Calculated properties

With the Bethe-Salpeter equation (on r2SCAN's bands), we obtain for (NO₂)BF₄ (No. 160) an Eb^BSE (lowest singlet exciton) of 2.911 eV. Calculations on zinc-blende AlAs (F-43m) (-1.6% biaxial strain in the (110) plane) with WC (remark: doubtful: the result may have an error that comes from the set-up or the analysis) yield an effective mass of electrons of 0.31 m_e. In the lab, unstrained AlAs (zincblende, F-43m) shows an electron mass of 0.35 m_e (300 K). With r2SCANh, we obtain for Lu₂ZnHfO₆ (lutetium zinc hafnium oxide) (No. 36) a total magnetic moment per atom of 0.00 μB/atom. Calculations on defect chalcopyrite ZnGa₂Te₄ with PBEsol yield a bulk modulus B0 of 35 GPa. As measured, ZnGa2Te4 (alloy, I-42m) has a bulk modulus of 39.8 GPa (295 K, diamond-anvil X-ray diffraction to 12.1 GPa). Calculations on TiNbCu₂ intermetallic (No. 187) with PBEsol yield a mean atomic volume of 14.3 A^3/atom. With r2SCAN, we obtain for Na₃BaLaO₄ (sodium barium lanthanum oxide) (No. 11) a mean atomic volume of 17.0 A^3/atom. With PBEsol, we obtain for TiTaRu2 (P4/mmm) a Debye temperature ΘD from the average sound velocity of 363.4 K. Calculations on stannite-type Cu₂FeSnSe₄ with PBE yield a total magnetic moment per atom of 0.00 μB/atom. Calculations on ErOsSi (erbium osmium silicide) (No. 63) with r2SCAN yield a formation energy per atom of -0.70 eV/atom. Calculations on PtSe (platinum selenide) (No. 131) with r2SCAN yield a total magnetic moment per atom of 0.00 μB/atom. Calculations on Ba₂PtBi intermetallic (No. 225) with r2SCAN yield a mean atomic volume of 34.2 A^3/atom. With r2SCAN, we obtain for Rb₂TiSe₃ (rubidium titanium selenide) (No. 63) a high-frequency dielectric constant ε∞ of 5.46.